DFT results

crystal  symmetry  case  observed  functional  remark  volume [Å³ per atom]
rock-salt yttrium monosulfide  -  uniaxially strained by +2% along [110]  unstrained YS (Fm-3m): volume = 20.65 Å³/atom (diffraction)  r2SCAN  -  21.2
Si₂(CN₂)N₂  Aea2, orthorhombic  -  -  r2SCAN+rVV10  -  13.1
AlBAs₂  P4̄m2, tetragonal  P = 4 GPa  -  PET-OMat-S (machine-learned potential)  -  17.8
Tl₂Cd₃PoTe₃  P3̄m1, trigonal  -  -  r2SCAN+rVV10  -  34.6
PtRh  R3̄m, rhombohedral  -  -  revPBE  -  15.0
rock-salt lead selenide  Fm3̄m, cubic  uniaxially strained by -1% along [001]  unstrained PbSe (Fm-3m): volume = 28.45 Å³/atom (120 K, diffraction)  LDA  -  26.8
Ti₂CS MAX phase  -  P = 5 GPa  Ti2CS (P63/mmc) at ambient pressure: volume = 12.49 Å³/atom (diffraction)  PET-OMat-S (machine-learned potential)  -  12.2
In₂GaAlAs₄  Pmm2, orthorhombic  -  -  PBE  -  26.5
Cu₂ClBr  R3̄m, rhombohedral  -  -  LDA  -  16.2
L12 TiPd₃  -  -  volume = 13.94 Å³/atom (diffraction)  PBE  -  15.1
Na₂NbVO₆  R3, rhombohedral  -  -  PBEsol  -  12.1
TiWAl₆  P4/mmm, tetragonal  -  -  EAM (force field)  doubtful: it relaxed to a cell whose proportions differ from the given one's by over 8%  16.8
silver subfluoride (Ag₂F)  P3̄m1, trigonal  uniaxially strained by +1% along [11̄00]  unstrained Ag2F (P-3m1): volume = 14.56 Å³/atom (diffraction)  RPBE  -  16.7
lead selenate (PbSeO₄)  Pmn2₁, orthorhombic  -  PbSeO4 (Pnma): volume = 14.37 Å³/atom (diffraction)  r2SCAN  -  16.2
cristobalite-type boron arsenate  -  +1% (001) biaxial strain  unstrained BAsO4 (I-4): volume = 11.26 Å³/atom (diffraction)  r2SCAN  -  11.6
TiSiC₂  R3m, rhombohedral  uniaxially strained by +1% along [11̄00]  -  PET-OMat-S (machine-learned potential)  -  12.0
strontium thiocyanate (Sr(SCN)₂)  P4̄m2, tetragonal  -  Sr(SCN)2 (C2/c): volume = 19.12 Å³/atom (diffraction)  r2SCAN  -  20.6
rock-salt tantalum carbide  Fm3̄m, cubic  P = 12 GPa  TaC (Fm-3m) at ambient pressure: volume = 11.04 Å³/atom (diffraction)  r2SCAN  -  10.7
Heusler MgNi₂In  -  -  -  PBEsol  -  14.2
Ba3CaMoO7  Cmcm  -  -  r2SCAN  -  16.0
CaFe₂O₆  P3̄1m, trigonal  -  -  r2SCAN+U  -  11.4
Ni3Fe3O8  Imm2  -  -  r2SCAN  -  10.1
Ba3Ga3Si2AsO14  P321  -  -  PBEsol  -  13.5
LiNb₂O₄  Pmma, orthorhombic  -  -  r2SCAN  -  11.2
Er2RhPd  P4/mmm  -  -  r2SCAN  -  19.8
Mg(ClO₄)₂·6H₂O  Pmn2₁, orthorhombic  -  -  r2SCAN+D3  -  9.2
rubidium ferrite (RbFeO₂)  Ima2, orthorhombic  -  RbFeO2 (Pbca): volume = 16.86 Å³/atom (298 K, diffraction)  r2SCAN+U  -  17.1
Na₃Pd₄P  P4/mmm, tetragonal  -  -  r2SCAN  -  23.0
TiAlN₂  P4̄m2, tetragonal  -  -  PBEsol  -  11.3
Cr₃WO₅N  P1, triclinic  -  -  r2SCAN+U  -  10.3
Cs₂TiOF₄  P4mm, tetragonal  -  -  r2SCAN  -  21.8
Nd₂BeSb₄  P4̄m2, tetragonal  -  -  r2SCAN+rVV10  -  26.1